Benchmark for CaCu5-type LaNi5 (P6/mmm)

### Lattice constant c
| source | value | notes |
|---|---|---|
| lab | 3.983 Å | D2d |
| lab | 3.96 Å | CaCu5 type |
| lab | 3.987 Å | quoted from Buschow and van Mal |
| vdW-DF2 | 4.088 Å | calculated |
| LAK | 4.017 Å | calculated |
| DFT (PBE) | 3.983 Å | calculated |
| optB88-vdW | 3.973 Å | calculated |
| DFT (PBEsol) | 3.921 Å | calculated |
| DFT (r2SCAN) | 3.94 Å | calculated |
| hybrid DFT (HSE06) | 4.086 Å | calculated |
| AM05 | 3.92 Å | calculated |
| HSE06+D3 | 4.063 Å | calculated |
| revTPSS | 3.913 Å | calculated |
| revPBE | 4.012 Å | calculated |
| revPBE+D3 | 3.932 Å | calculated |
| DFT-LDA | 3.865 Å | calculated |
| HSEsol | 4.071 Å | calculated |

### C44
| source | value | notes |
|---|---|---|
| lab | 59.9 GPa | hexagonal |
| r2SCAN+rVV10 | 69.1 GPa | calculated |
| DFT (r2SCAN) | 66.1 GPa | calculated |
| rev-vdW-DF2 | 64.2 GPa | calculated |
| DFT (PBE) | 61.9 GPa | calculated |
| RPBE | 57.9 GPa | calculated |
| HSE06+D3 | 62.4 GPa | calculated |
| revPBE+D3 | 73.5 GPa | calculated |
| PBE+D3 | 69.5 GPa | calculated |
| B3LYP | 47.2 GPa | calculated |
| BLYP | 48.9 GPa | calculated |
| r2SCAN+D3 | 69.6 GPa | calculated |
| vdW-DF2 | 46.2 GPa | calculated |
| BEEF-vdW | 58.4 GPa | calculated |
| vdW-DF3-opt2 | 64.7 GPa | calculated |

### Volume
| source | value | notes |
|---|---|---|
| lab | 14.46 Å³/atom | diffraction |
| r2SCAN0 | 14.74 Å³/atom | calculated |
| DFT (PBEsol) | 13.67 Å³/atom | calculated |
| HSE06+D3 | 13.61 Å³/atom | calculated |
| DFT-LDA | 13.29 Å³/atom | calculated |
| optB88-vdW | 14.28 Å³/atom | calculated |
| SevenNet-l3i5 (machine-learned potential) | 14.24 Å³/atom | calculated |
| revPBE | 14.7 Å³/atom | calculated |
| r2SCAN+D3 | 13.75 Å³/atom | calculated |
| DFT (PBE) | 14.39 Å³/atom | calculated |
| DFT (r2SCAN) | 13.98 Å³/atom | calculated |
| hybrid DFT (HSE06) | 14.7 Å³/atom | calculated |
| revTPSS | 13.68 Å³/atom | calculated |
| BLYP | 15.17 Å³/atom | calculated |
| RPBE | 14.65 Å³/atom | calculated |

### Density
| source | value | notes |
|---|---|---|
| lab | 8.27 g/cm³ | CaCu5 type, from unit cell |
| lab | 8.3 g/cm³ | CaCu5 type, X-ray density from lattice constants |
| DFT (PBEsol) | 8.751 g/cm³ | calculated |
| r2SCAN+rVV10 | 8.66 g/cm³ | calculated |
| DFT (PBE) | 8.32 g/cm³ | calculated |
| DFT (r2SCAN) | 8.56 g/cm³ | calculated |

### Debye temperature
| source | value | notes |
|---|---|---|
| lab | 375 K | polycrystal, from elastic constants, from resonant ultrasound moduli at 3 K |
| DFT (r2SCAN) | 373 K | calculated |

### Heat capacity at 300 K
| source | value | notes |
|---|---|---|
| lab | 155 J/(mol K) | heat capacity, 298.15 K, calorimetry |
| r2SCAN, quasi-harmonic to first order, at constant pressure, with the electrons' part, if any | 146.4 J/(K mol LaNi5) | calculated |